* Pb6S3SeTe2 (P2/m): PBE unit-cell parameter a 7.642 Å, lattice constant b 4.411 Å, unit-cell edge length c 10.81 Å
* zinc blende ZnTe, +1% biaxial strain in the (111) plane: RPBE calculated band gap 0.91 eV; vs measured: unstrained ZnTe (F-43m): band gap 2.26 eV (298 K)
* BaAsH (Cmcm, #63): r2SCAN V/N 23.6 Å³ per atom
* BaPbHgF6 (P-6, #174): HSE06 calculated band gap 4.51 eV
* BaTi2O5 (C2/m, #12): r2SCAN theoretical density 5.11 g cm⁻³, energy relative to competing phases 8 meV atom⁻¹, E_coh per atom 6.59 eV per atom; vs measured: BaTi2O5 (monoclinic, C2): density 5.2 g/cm³ (single crystal)
* TlIO3 (Pnma, #62): HSE06 calculated band gap 3.66 eV
* cubic BaF2 (Fm-3m): PET-OMat-S (machine-learned potential) lowest Γ-point phonon frequency excluding acoustic modes (imaginary reported as negative) 171.9 cm⁻¹, κ_l,avg (300 K) 5.163 W m⁻¹ K⁻¹, isotopically pure lattice thermal conductivity κ_pure at 300 K, averaged over x, y and z 5.173 W m⁻¹ K⁻¹; vs measured: thermal conductivity 12 W/(m K) (fluorite, 300 K)
* LiI (Fm-3m): PBEsol ν_H 0.229, longitudinal wave velocity of the polycrystalline aggregate 3.142 km s⁻¹, v_t (polycrystal) 1.863 km s⁻¹, θ_D from elastic constants 208.2 K; vs measured: Poisson's ratio 0.264 (single crystal, 300 K), longitudinal speed of sound 2.85 km/s (298 K), transverse speed of sound 1.609 km/s (NaCl structure, polycrystal, derived from elastic constants and density, VRH average), Debye temperature 176 K (from elastic constants)
* NbNiB2 (Pnma, #62), no spin: r2SCAN formation enthalpy -0.67 eV per atom
* TaAs2(100) (C2/m, #12), 8.1 Å film: PW91 calculated band gap 0.00 eV
* KNaS (Pnma, #62): r2SCAN+rVV10 theoretical density 2.13 g cm⁻³, energy relative to competing phases -39 meV atom⁻¹, E_coh per atom 3.02 eV per atom
* ordered Ti0.5Hf0.5C (I4_1/amd, #141): PET-OMAD-S (machine-learned potential) K_0 253 GPa
* CSi7 (R3m): GFN1-xTB (tight binding) V/N 19.3 Å³ per atom
* antifluorite Mg2Si, +3% uniaxial strain along [001]: PBEsol on HSE06 bands + spin-orbit coupling 300 K electron mobility averaged over x, y and z 451.5 cm² V⁻¹ s⁻¹, longitudinal electron mobility (parallel to stress, 300 K) 528.5 cm² V⁻¹ s⁻¹, mean electron mobility transverse to the applied stress at 300 K 413.1 cm² V⁻¹ s⁻¹, hole mobility μ_h at 300 K (averaged over directions) 216.2 cm² V⁻¹ s⁻¹, μ_h along the stress axis at 300 K 193.0 cm² V⁻¹ s⁻¹, average μ_h normal to the stress axis at 300 K 227.8 cm² V⁻¹ s⁻¹; vs measured: unstrained Mg2Si (CaF2 type, Fm-3m): electron mobility 406 cm²/(V s) (300 K); unstrained Mg2Si (antifluorite, Fm-3m): hole mobility 70 cm²/(V s) (298 K)
* wurtzite SiC, -2.4% uniaxial strain along [0001]: PET-MAD-S 1.6 (machine-learned potential) strain energy 9.437 meV atom⁻¹, uniaxial tensile stress (negative in compression) -12.22 GPa
* Mn2Th3Ge2O4 (I4/mmm, #139): r2SCAN net magnetization 0.00 μ_B/atom
* CoB2 (Pnma, #62), no spin: r2SCAN V/N 8.1 Å³ per atom
* CaCo2 (P6_3/mmc, #194): PBE net magnetization 0.85 μ_B/atom
* InB3P4 (I-42m): SCAN (remark: doubtful: it includes the strain energy of another functional's geometry) formation enthalpy -0.14 eV per atom
* K4V2O7 (C2/m): r2SCAN theoretical density 2.73 g cm⁻³, energy relative to competing phases -14 meV atom⁻¹, E_coh per atom 4.98 eV per atom
* Mg2SSe (P3m1): GW (G₀W₀@PBE) calculated min. direct gap 4.333 eV
* AlB2-type TiB2 (P6/mmm): PBEsol near-Fermi-level density of states (DOS, window half-width ≈ 0.2 eV) 0.125 states/eV per atom, Hill-averaged shear modulus G_H 269.1 GPa, aggregate Young's modulus Y (VRH) 603.4 GPa, single-crystal elastic constant C11 674.8 GPa, single-crystal elastic constant C12 71.87 GPa, single-crystal elastic constant C13 111.2 GPa; vs measured: shear modulus 263 GPa, Young's modulus 551 GPa (298 K), C11 671 GPa (hexagonal), C12 49 GPa (by resonant ultrasound spectroscopy, on a single crystal), C13 93 GPa (single crystal, dynamic resonance)
* D022 VAl3: LDA V/N 13.9 Å³ per atom
* PbCuO2 (Pmma): r2SCAN formation enthalpy -0.87 eV per atom
* ThCr2Si2-type ScCo2Si2: PET-OMat-S (machine-learned potential) V/N 13.7 Å³ per atom
* Ni5Zr3Te6 (P31m, #157): r2SCAN+rVV10 theoretical density 6.88 g cm⁻³, energy relative to competing phases 66 meV atom⁻¹, E_coh per atom 4.72 eV per atom, DOS at the Fermi level 0.08 per eV per atom
* rock salt SrSe, +3% biaxial strain in the (001) plane: PBEsol (remark: without LO-TO splitting) highest-frequency Γ mode without LO–TO splitting 149 cm⁻¹; vs measured: unstrained SrSe (Fm-3m): zone-centre TO phonon 141 cm⁻¹
* Ti2GaN (P63/mmc): phonons alone in r2SCAN, at 300 K r2SCAN electron mean free path at 300 K 7.7 nm
* CsNiCrBr6 (F-43m, #216): PBE net magnetization 0.56 μ_B/atom
* VF3 (Cmcm, #63): r2SCAN+U calculated band gap 1.30 eV
* KCu2Se2 (I4/mmm, #139): r2SCAN formation enthalpy -0.65 eV per atom
* SrBeH4 (I4_1/amd, #141): r2SCAN+rVV10 net magnetization 0.00 μ_B/atom